DFT results

Task: estimate the DFT-r2SCAN result for Ta2V3Fe (space group R-3m).
Answer: atomic volume 14.4 Å³/atom

Measurements on Na2WO4 (Fd-3m) find a volume of 13.59 Å³/atom (298 K, diffraction).
Task: estimate the DFT-r2SCAN result for cubic Na2WO4.
Answer: atomic volume 13.3 Å³/atom

Q: What does PET-OMAD-S+D3(BJ) (machine-learned potential) give for InSH (space group Pm) (remark: doubtful: it relaxed to a cell whose proportions differ from the given one's by over 8%)?
A: The atomic volume is 20.0 Å³/atom.

Task: estimate the PET-OMat-S (machine-learned potential) result for NaAgGe2H6 (space group Pm).
Answer: atomic volume 15.2 Å³/atom

Task: estimate the DFT-r2SCAN result for intermetallic SrGaSn5 (space group R3m).
Answer: atomic volume 32.3 Å³/atom

Task: estimate the r2SCAN+rVV10 result for Ga2Al5P4Sb3 (space group R3m) (biaxially strained by +3% in the (11-20) plane).
Answer: atomic volume 24.9 Å³/atom

As measured, LiSrBO3 (P21/c) has a volume of 11.64 Å³/atom (diffraction).
Task: estimate the DFT-r2SCAN result for LiSrBO3 (space group P21/c).
Answer: atomic volume 11.7 Å³/atom

Q: What does r2SCAN+rVV10 give for the cesium cadmium telluride Cs3CdTe3 (space group C2/m)?
A: The atomic volume is 43.9 Å³/atom.

Experiment gives Ba2ZnN2 (I4/mmm) a volume of 22.51 Å³/atom (diffraction).
Task: estimate the DFT-r2SCAN result for Ba2ZnN2 (space group I4/mmm).
Answer: atomic volume 22.5 Å³/atom

Task: estimate the DFT-r2SCAN result for Zn2AsBr (space group P-4m2).
Answer: atomic volume 24.7 Å³/atom

Q: What does r2SCAN+rVV10 give for the cobalt tin arsenide Co3Sn3As4 (space group P21/c)?
A: The atomic volume is 17.7 Å³/atom.

Task: estimate the DFT-r2SCAN result for the lanthanum neodymium oxide La13Nd6O28 (space group R3m).
Answer: atomic volume 16.2 Å³/atom

Task: estimate the DFT-r2SCAN result for shandite-type Pd3Tl2S2.
Answer: atomic volume 20.2 Å³/atom

Task: estimate the DFT-r2SCAN result for the yttrium silver germanide Y2AgGe2 (space group C2/m).
Answer: atomic volume 21.6 Å³/atom

Task: estimate the r2SCAN+rVV10 result for the indium aluminum nitride InAlN2 (space group Pna21).
Answer: atomic volume 12.7 Å³/atom

Task: estimate the DFT-HSE06 result for intermetallic Mn2AlIn3 (space group Fmmm).
Answer: atomic volume 22.6 Å³/atom

Q: What does DFT-r2SCAN give for LaNiZnGe2 (space group I-4m2)?
A: The atomic volume is 18.2 Å³/atom.

Task: estimate the DFT (LDA) result for Hg6SeS5 (space group P1).
Answer: atomic volume 22.3 Å³/atom

As measured, YAsO4 (I41/amd) has a volume of 12.40 Å³/atom (diffraction).
Q: What does r2SCANh give for scheelite-type YAsO4?
A: The atomic volume is 11.6 Å³/atom.

Q: What does DFT-r2SCAN give for InMoO4F (space group C2/m)?
A: The atomic volume is 17.1 Å³/atom.

Task: estimate the MACE-MPA-0 (machine-learned potential) result for the tantalum vanadium germanide Ta2V3Ge (space group R-3m).
Answer: atomic volume 15.1 Å³/atom

Measurements on C12H7FO3 (P-1) find a volume of 9.84 Å³/atom (120 K, diffraction).
Q: What does r2SCAN+rVV10 give for C12H7FO3 (space group P-1)?
A: The atomic volume is 9.3 Å³/atom.

Task: estimate the DFT-HSE06 result for Cd2HgSe2Te (space group Imm2).
Answer: atomic volume 31.1 Å³/atom

Q: What does PET-OMAD-S (machine-learned potential) give for SnPtS2Te2 (space group Imm2) (uniaxial strain ε = +1% along [010])?
A: The atomic volume is 25.6 Å³/atom.

Q: What does r2SCAN+rVV10 give for the rubidium cerium protactinium telluride Rb3Ce2PaTe6 (space group C2/m)?
A: The atomic volume is 39.4 Å³/atom.

Q: What does DFT-r2SCAN give for intermetallic CrPd14Ga (space group P4/mmm)?
A: The atomic volume is 14.8 Å³/atom.

Task: estimate the DFT-PBEsol result for the cesium lithium hafnium sulfide Cs2Li2HfS4 (space group C222).
Answer: atomic volume 27.8 Å³/atom

Measurements on Cu2ZnSnS4 (I-4) find a volume of 20.02 Å³/atom (293 K, diffraction).
Q: What does AM05 give for PMCA Cu2ZnSnS4?
A: The atomic volume is 19.9 Å³/atom.

Q: What does vdW-DF3-opt1 give for the titanium niobium phosphide TiNb3P4 (space group Pmm2)?
A: The atomic volume is 15.0 Å³/atom.

Task: estimate the DFT-HSE06 result for In5Ga3Bi8 (space group C2/m).
Answer: atomic volume 28.8 Å³/atom

When Cu7Cd4As (Pnnm) is measured, the volume is 14.93 Å³/atom (293 K, diffraction).
Task: estimate the DFT-r2SCAN result for Cu7Cd4As (space group Pnnm).
Answer: atomic volume 14.8 Å³/atom

Q: What does r2SCAN+U give for TlMn2O4 (space group C2/c)?
A: The atomic volume is 12.7 Å³/atom.